Computed values

Within r2SCAN, NiInSb (F-43m, cubic) is found to have a plasma frequency of 5.16 eV, a rms Fermi velocity of 7.74 ×10⁵ m/s and a resistivity times mean free path of 14.8 ×10⁻¹⁶ Ω m².
Li₂AgHgF₈ (P-1, triclinic) was studied in r2SCAN, where its mean electron mass equals 13.00 m_e.
Within r2SCAN+rVV10, Rb8Ru3O8 (C2/m) is found to have a calculated band gap of 0.00 eV.
Si_{P} in Cd₃PI₃ (Pm, monoclinic) (1 of 4 replaced) was studied in r2SCAN, where its substitution energy equals 2.23 eV.
V3Zn (Cmmm) was studied in r2SCAN, where its electrons per atom (filled shells, V 3d) equals 4.0, its band centre from the Fermi level (filled shells, V 3d) equals -1.44 eV, its electrons per atom (filled shells, Zn 3d) equals 9.9 and its band centre from the Fermi level (filled shells, Zn 3d) equals -7.55 eV.
The (130) surface of LaPO (Cmcm) was studied in r2SCAN, where its work function equals 3.63 eV.
F on Te's site in CdAlSbTe (R3m) was studied in HSE06, where its transition level above valence band (+1/-1) equals 1.00 eV and its transition level below conduction band (+1/-1) equals 0.78 eV.
K2IrBr6 (C2/m) was studied in HSE06, where its sizes of the largest moments within atomic spheres (Ir) equals 0.62 μB.
N-type conduction in Zn(NH₃)₂Se₄ (P2₁, monoclinic) was studied in r2SCAN + SOC, where its highest power factor over relaxation time (300 K) equals 11 ×10¹⁰ W/(m K² s), its highest power factor over relaxation time (600 K) equals 23 ×10¹⁰ W/(m K² s) and its highest power factor over relaxation time (900 K) equals 38 ×10¹⁰ W/(m K² s).
F-43m TiNiSn(110) on P4mm BaTiO3(110) was studied in r2SCAN+rVV10, where its work of separation equals 2.18 J/m², its shortest distance across equals 1.83 Å and its interface dipole equals 1.12 eV.
Within r2SCAN, a (100) slab of ScTi₂N (Cmmm, orthorhombic) (ScTi₂N-terminated, with ScTi₂N beneath) is found to have an outer atoms move out from slab middle (Ti) of -0.07 Å, an outer atoms move out from slab middle (N) of 0.10 Å and an outer atoms move out from slab middle (Sc) of -0.10 Å.
PtN₂O₂ (R-3m, rhombohedral) (at p = 3 GPa) was studied in SevenNet-l3i5+D3(BJ) (machine-learned potential), where its lowest optical phonon at the zone centre (negative if imaginary) equals -113.9 cm⁻¹.
Sr₃ScV₂O₉ (P-3m1, trigonal) was studied in r2SCAN+U, where its elastic constant (C11) equals 307 GPa, its elastic constant (C12) equals 103 GPa, its elastic constant (C13) equals 113 GPa, its elastic constant (C33) equals 298 GPa, its elastic constant (C44) equals 99.4 GPa and its elastic constant (C14) equals -1.3 GPa.
HfV₄W (F-43m, cubic) was studied in HSE06, where its lowest optical phonon at the zone centre (negative if imaginary) equals 137.8 cm⁻¹.
Ba16RhZr3Ti12O48 (R3m) was studied in r2SCAN, where its volume equals 13.3 Å³/atom.
Within r2SCAN shifted to the HSE06 gap, Ag₃Sc₃TiSe₈ (R-3m, rhombohedral) is found to have a calculated onset above band gap of 0.18 eV, an onset of direct absorption at 10 per μm of 1.76 eV, a direct absorption at 589 nm of 15 per μm and an efficiency of an ideal solar cell 0.5 μm thick by direct absorption of 27.9 %.
Se vacancy in rock-salt SrSe (Fm-3m) was studied in r2SCAN+rVV10 with HSE06 band edges (remark: further charges may be stable), where its transition level above valence band (+2/+1) equals 1.24 eV, its transition level below conduction band (+2/+1) equals 1.83 eV, its transition level above valence band (+1/0) equals 2.51 eV and its transition level below conduction band (+1/0) equals 0.55 eV.
chalcopyrite CuGaSe2 (I-42d) (+0.75% biaxial strain in the (110) plane) was studied in PBEsol, where its energy relative to the unstrained cell equals 0.976 meV/atom and its mean in-plane stress, positive in tension equals 0.965 GPa.
P4/mmm TiAl(101) on R-3m YOF(0001) was studied in r2SCAN+rVV10, where its shortest distance across equals 2.10 Å and its interface dipole equals 1.50 eV.
Within r2SCAN, UCuP₂ (I4/mmm, tetragonal) is found to have a plasma frequency of 3.18 eV, a rms Fermi velocity of 3.17 ×10⁵ m/s, a resistivity times mean free path of 23.7 ×10⁻¹⁶ Ω m², a lowest plasma frequency of 1.27 eV, a highest plasma frequency of 3.79 eV and a resistivity times mean free path along best axis of 18.3 ×10⁻¹⁶ Ω m².
CdSnSSe (P-6m2, hexagonal) was studied in PET-MAD-S 1.6 (machine-learned potential), where its energy of formation equals -0.50 eV/atom.
Within r2SCAN, Al₄CO₄ (Cmc2₁, orthorhombic) is found to have a volume of 12.4 Å³/atom. In experiments on it, the volume is 12.46 Å³/atom (diffraction).
A self-trapped hole (STH) in ordered CdSe₀.₂S₀.₈ (R3m, rhombohedral) was studied in r2SCAN+rVV10 (remark: no self-trapped carrier was found), where its trapping energy equals 0.00 eV.
Ag₂SiS₃ (C2/c, monoclinic) was studied in HSE06, where its calculated least direct gap equals 2.08 eV and its calculated band gap with spin-orbit coupling equals 2.05 eV.